composition, source, cell volume [Å³]
"NaC (Immm, 8 atoms per cell, diffraction)", experimental, 144.4